Computed values

monoclinic AgAuZn (space group #8) | r²SCAN | L* (CIELAB colour) 90 | CIELAB a* 4 | b* coordinate in CIELAB colour space 9 | chroma (C*ab) 10
fcc calcium (space group #225), [111] axis strained uniaxially by +3% | PBEsol | ρ0λ within the basal plane 11.56 10⁻¹⁶ Ω m² | (ρλ)_c 13.74 10⁻¹⁶ Ω m² | E(ε) − E(0) 3.870 meV atom⁻¹ | tension-positive uniaxial stress 1.067 GPa
rhombohedral YBiTe3 (space group #160) | r²SCAN+rVV10 and r²SCAN (remark: signs depend on the cell's orientation) | piezoelectric modulus d15 12.5 pC/N | piezoelectric modulus d22 8.7 pC/N | piezoelectric modulus d31 1.9 pC/N | piezoelectric modulus d33 19.6 pC/N
orthorhombic Mg5S3TeSe (space group #44) | LDA (remark: doubtful: it includes the strain energy of another functional's geometry) | E_mix (ref. Mg5S3Se2 and Mg5S3Te2, both Immm) 12.34 meV atom⁻¹
tetragonal WRuIr2 (space group #139) | r²SCAN | calculated E_gap 0.00 eV
monoclinic RbYP2O7 (space group #14) | r²SCAN | me* (DOS) 0.54 m0 | effective density of states for electrons at T = 300 K 1e+19 cm^-3 | energy difference between the first and second conduction bands 0.91 eV | effective hole mass 9.2 m0 | DOS effective mass m*_DOS (holes) 7.3 m0 | valence-band effective DOS at 300 K 4.9e+20 cm^-3
Ca2PtGa7 (space group P-4m2) | r²SCAN | calculated E_gap 0.00 eV
MnFeAl (space group Fmm2) | PBEsol (remark: doubtful: the cell and its end members may not have kept one structure) | E_mix (ref. Mn2Al and Fe2Al, both I4/mmm) 24.05 meV atom⁻¹
RbPaS3 (space group Pm-3m), Cl on S's site | r²SCAN+rVV10 with HSE06 band edges | ZPL position for hole capture by a center of charge 0 1.59 eV | dFC (hole capture, initial charge state 0) 0.24 eV | avg. phonon energy (h⁺ capture at q = 0) 51 meV | Huang–Rhys factor (lower bound) for hole capture in the 0 charge state 4.7 | classical barrier for nonradiative hole capture in charge state 0 1.90 eV | peak emission energy Eem for hole capture at charge 0 (if radiative) 1.35 eV
monoclinic Rb2Pu2ZrSe6 (space group #12) | r²SCAN+rVV10 | net spin moment 0.91 μ_B/atom
monoclinic P11H3 (space group #8) | r²SCAN+rVV10 | conduction-band effective mass 0.69 m0
cubic Pt7Cu (space group #225) | MACE-MPA-0 (machine-learned potential) | average volume per atom 15.2 Å³ per atom [expt.: volume = 14.77 Å³/atom (diffraction)]
Sc6Co2Sn (space group Immm) | r²SCAN | calculated E_gap 0.00 eV
monoclinic Li4PbTiO6 (space group #5) | r²SCAN+SOC | SOC-induced valence-band spin splitting 21 meV | SOC-induced conduction-band spin splitting 0.00 meV
monoclinic Gd2W2O9 (space group #14), absolute temperature 300 K | r²SCAN | lattice thermal conductivity κL 2.6 W/(m K) | lattice contribution to thermal conductivity in the isotopically pure limit 2.7 W/(m K) | phonon thermal conductivity for a grain size of 100 nm 2.1 W/(m K) | thermal diffusivity α (lattice only) 1.1 mm²/s | CV 2.52 MJ/(m³ K) | heat-capacity-weighted phonon–phonon linewidth in per cent of frequency 2.5
monoclinic cadmium tetraphosphide (space group #14) | r²SCAN | E_form -0.14 eV/atom
O'3-NaNiO2 (space group C2/m) | r²SCAN | net spin moment 0.25 μ_B/atom
hexagonal Zr4AlSnC2 (space group #187) | r²SCAN | ε2^inter(0.5 eV) 32 | ε2^inter(0.75 eV) 26 | ε2^inter(1 eV) 31 | ε2^inter(1.25 eV) 24 | ε2^inter(1.5 eV) 21 | ε2^inter(2 eV) 15
tetragonal Sr2ScO3I (space group #129) | r²SCAN+rVV10 | convex hull distance ΔE_hull 0.0 meV atom⁻¹ | cohesive energy 5.75 eV/atom | D_calc 4.84 g cm⁻³ | formation energy E_f calculated with spin–orbit coupling (SOC) -3.164 eV/atom
LiNbO2 (space group P63/mmc), Cl on O's site | r²SCAN with HSE06 band edges | (+1/0) defect level above the top of the valence band 1.52 eV | (+1/0) defect level below the bottom of the conduction band 0.88 eV | (0/-1) defect level above the top of the valence band 1.92 eV | (0/-1) defect level below the bottom of the conduction band 0.48 eV
SrCu2O2 (space group I41/amd), -2% uniaxial strain along [001] | TM | calculated Eg^dir 1.721 eV [expt.: unstrained SrCu2O2 (tetragonal, I41/amd): optical gap = 3.3 eV (direct, approximate)]
tetragonal Ba7SrTi8O24 (space group #107), point defect V_O, Wyckoff position 8d at (0.25, 0, 0.87) | DD-RSH-CAM (remark: further charges may be stable; By its imaginary polar vibration the perfect crystal would distort at 0 K, and these numbers are for the undistorted form) | ZPL position for hole capture by a center of charge +1 3.56 eV | dFC (hole capture, initial charge state +1) 1.07 eV | avg. phonon energy (h⁺ capture at q = +1) 87 meV
Bi(SO3)F (space group P21/m), holes | HSE06+SOC | (S²σ/τ)_max at T = 300 K 13 ×10¹⁰ W/(m K² s) | (S²σ/τ)_max at T = 600 K 26 ×10¹⁰ W/(m K² s) | (S²σ/τ)_max at T = 900 K 33 ×10¹⁰ W/(m K² s)
tetragonal YIrGa4Al (space group #123) | r²SCAN | hyperbolic spectral bandwidth Δ(ħω) 0.00 eV | mean interband ε″ (800–2500 nm) 31